Simulation summary

When KScW2O8 (C2/m) is calculated with r²SCAN with independent particles and HSE06's gap, at 589 nm, the birefringence at 589 nm, if that lies below the direct gap is 0.032 and the refractive index at 589 nm, if that lies below the direct gap is 2.18. When O on As's site in ZrCuSiAs-type LaZnAsO (P4/nmm) (in the growth that favours it most) is calculated with r²SCAN with HSE06 band edges, the formation energy with Fermi level at valence band top (charge +1) is 1.01 eV and the formation energy with Fermi level at valence band top (charge -1) is 2.58 eV. We ran r²SCAN on Ti2NiGa3 (Pmm2) and found that its formation energy is -0.46 eV/atom. We ran r²SCAN+U on CoMnO3 (R-3) and found that its electron mass (in the ab plane) is 1.9 m_e and its electron mass (along c) is 18 m_e. When PrSmO2Cl2 (P4mm) is calculated with r²SCAN shifted to the HSE06 gap, the refractive index at 589 nm (across c) is 2.03 and the refractive index at 589 nm (along c) is 1.99. When Fe3O2(PO4)2 (P2_1/c) is calculated with r²SCAN+U shifted to the HSE06 gap, the refractive index at long wavelengths is 2.16, the electronic permittivity is 4.65, the refractive index at 589 nm is 2.79, the birefringence at long wavelengths is 0.243, the birefringence at 589 nm is 0.804 and the onset of direct absorption at 1 per μm is 2.11 eV. We ran r²SCAN+rVV10 on Ba2SeS (R3m) and found that its field gradient Vzz (Se) is 0.86 ×10²¹ V/m², its field gradient's asymmetry (Se) is 0.00, its field gradient Vzz (S) is -0.62 ×10²¹ V/m², its field gradient's asymmetry (S) is 0.00, its quadrupole coupling size (S) is 1.03 MHz and its highest NQR line (S) is 0.517 MHz. We ran rev-vdW-DF2 on cubic germanium monosulfide (Fm-3m) (at a pressure of 2 GPa) and found that its volume is 19.2 Å³/atom. In experiments on GeS (Pnma) at ambient pressure, the volume is 20.48 Å³/atom (diffraction). We ran r²SCAN+rVV10 with HSE06 band edges on rhombohedral CuGaO2 (01-12)/orthorhombic Sr2In2O5 (100) and found that its valence offset (film less substrate) is -1.09 eV and its conduction offset (film less substrate) is -0.952 eV. When CaCu32Hg15O64 (I-4) is calculated with r²SCAN+U, the magnetic moment is 0.00 μB/atom. We ran r²SCAN on Cu2SiO3 (Imm2) and found that its powder d is 7.03 pm/V, its largest d with pump and harmonic polarised alike is 11.0 pm/V and its Miller ratio is 0.146 pm/V. We ran r²SCAN+rVV10 on SnIBr (tin(II) bromide iodide) (P3m1) and found that its energy above hull is 38 meV/atom, its cohesive energy is 2.78 eV/atom, its density is 4.86 g/cm³ and its formation energy with spin-orbit coupling is -0.635 eV/atom. When VTe2 (C2/m) is calculated with r²SCAN+rVV10, the magnetic moment is 0.43 μB/atom. When K2Li2CeO4 (C2/m) is calculated with HSE06, the computed band gap is 4.31 eV. When Ca2GeP2 (P2_1/c) is calculated with HSE06, the computed band gap is 0.97 eV. When positive charge carriers (holes) in InAsSe3 (Cmc2_1) is calculated with HSE06+SOC, the highest power factor over relaxation time (300 K) is 19 ×10¹⁰ W/(m K² s), the highest power factor over relaxation time (600 K) is 40 ×10¹⁰ W/(m K² s) and the highest power factor over relaxation time (900 K) is 54 ×10¹⁰ W/(m K² s).